Calculated properties

## chalcopyrite zinc silicon diphosphide (ZnSiP2)
DFT-r2SCAN results
300 K volume: 19.06 Å3/atom
crystal density (300 K): 3.38 g/cm3
static bulk modulus B$_{0}$: 94 GPa
bulk modulus B at 0 K: 92 GPa
bulk modulus B at room temperature: 91 GPa
isobaric heat capacity at room temperature: 84.0 J/(mol K)
experimental value: density 3.39 g/cm³ (X-ray), bulk modulus 97.5 GPa (powder)

## LaRuSi$_{2}$ (P2$_{1}$/m)
ab initio molecular dynamics (r2SCAN, at a learned potential's melting point) results
enthalpy of fusion from ab initio molecular dynamics: 149.2 kJ/mol
relative volume change upon fusion: 7.8 %
mean atomic volume of the crystal at the computed melting point from first-principles molecular dynamics: 20.48 Å3/atom
ρ$_{liq}$ at the calculated T$_{m}$ (AIMD): 5.57 g/cm3
mean atomic D$_{liq}$ at the calculated T$_{m}$ (ab initio MD): 2.3 10⁻⁵ cm²/s
electronic DOS at E$_{F}$ of the melt from ab initio molecular dynamics at the calculated melting temperature: 0.61 per eV and atom